First-principles data

## LiIrTe2 (lithium iridium telluride) (R-3m, rhombohedral)
BEEF-vdW results
volume: 23.6 A^3/atom

## Mn2PdCuN (manganese palladium copper nitride) (P4/mmm, tetragonal)
DFT (r2SCAN) results
volume: 12.2 A^3/atom

## La2Cr2CSi2 (I4/mmm, tetragonal), under 4 GPa pressure
DFT (r2SCAN) results
volume: 17.5 A^3/atom

## K2Ag2CuPdS4 (Cm)
MACE-MPA-0 (machine-learned potential) results
remark: doubtful: the cell's symmetry or starting geometry may have kept it from a lower structure
volume: 21.3 A^3/atom

## Mg30NiNbO32 (magnesium nickel niobium oxide) (P4/mmm, tetragonal)
r2SCAN+U results
volume: 9.4 A^3/atom

## RbGeON (Pca21, orthorhombic)
DFT (r2SCAN) results
volume: 16.2 A^3/atom

## Mg4ZnSe5 (magnesium zinc selenide) (R3m, rhombohedral)
DFT (r2SCAN) results
volume: 25.5 A^3/atom

## Ag4AlVO6 (silver aluminum vanadium oxide) (Pmn21, orthorhombic)
DFT (r2SCAN) results
volume: 14.4 A^3/atom

## Hf2NbAl (Cmcm)
DFT (r2SCAN) results
volume: 19.3 A^3/atom

## GaCr8Te16 (gallium chromium telluride) (P-3m1, trigonal)
r2SCAN+rVV10 results
volume: 26.1 A^3/atom

## Zn2Ga3AlIn2 intermetallic (Immm, orthorhombic)
hybrid DFT (HSE06) results
volume: 19.4 A^3/atom

## KRbGeI4 (Cmcm, orthorhombic)
PET-MAD-S 1.6+D3(BJ) (machine-learned potential) results
volume: 43.0 A^3/atom

## Rb4HCl3 (Cmmm, orthorhombic), under 8 GPa pressure
PET-MAD-S 1.6+D3(BJ) (machine-learned potential) results
volume: 25.6 A^3/atom

## Zr3Ni6Si5 (Pmmn)
DFT (r2SCAN) results
volume: 13.4 A^3/atom

## C15H11IO4 (P-1, triclinic)
r2SCAN+rVV10 results
volume: 10.6 A^3/atom

## TaNbWMo (F-43m)
DFT (PBEsol) results
volume: 16.4 A^3/atom

## Ba4SrO4 (barium strontium oxide) (I4/m, tetragonal)
DFT (r2SCAN) results
volume: 23.8 A^3/atom

## Mg3HgTe4 (magnesium mercury telluride) (P-43m, cubic)
r2SCAN+rVV10 results
volume: 33.7 A^3/atom

## MgBeZnSe3 (magnesium beryllium zinc selenide) (P3m1, trigonal)
hybrid DFT (HSE06) results
volume: 22.1 A^3/atom

## CaPaNb2O8 (I-4)
DFT (r2SCAN) results
volume: 12.9 A^3/atom

## CaYAg3 intermetallic (Cmcm, orthorhombic)
DFT (r2SCAN) results
volume: 23.9 A^3/atom

## YScTe2Se2 (C2/c, monoclinic)
DFT (r2SCAN) results
volume: 28.0 A^3/atom

## WCoB (tungsten cobalt boride) (Pnma, orthorhombic)
DFT (r2SCAN) results
volume: 10.1 A^3/atom
measured: volume 10.20 Å³/atom (diffraction)

## NbVBr6 (niobium vanadium bromide) (Fm-3m, cubic), under 2 GPa pressure
DFT (PBEsol) results
volume: 31.3 A^3/atom

## NiRu intermetallic (Pm-3m, cubic)
DFT (LDA) results
volume: 11.6 A^3/atom

## Mn5Pd10In4Sb (manganese palladium indium antimonide) (R-3m, rhombohedral)
DFT (r2SCAN) results
volume: 16.3 A^3/atom

## ScRhIrIn intermetallic (F-43m, cubic)
DFT (r2SCAN) results
volume: 16.4 A^3/atom

## C5H12N2S (C2/c)
r2SCAN+rVV10 results
volume: 8.5 A^3/atom
measured: volume 8.94 Å³/atom (100 K, diffraction)

## silver thiophosphate (Ag3PS4) (Pmn21, orthorhombic), +1% equibiaxial strain in (001)
r2SCAN+D3(BJ)-ATM results
volume: 21.2 A^3/atom
measured: unstrained Ag3PS4 (Pmn21): volume 21.32 Å³/atom (diffraction)

## V2CrCo intermetallic (P4/mmm, tetragonal)
DFT (PBEsol) results
volume: 11.7 A^3/atom

## AgMnTe2 (P21/m)
r2SCAN+rVV10 results
volume: 26.0 A^3/atom

## CsKGeSe2S (C2/m, monoclinic)
r2SCAN+rVV10 results
volume: 32.8 A^3/atom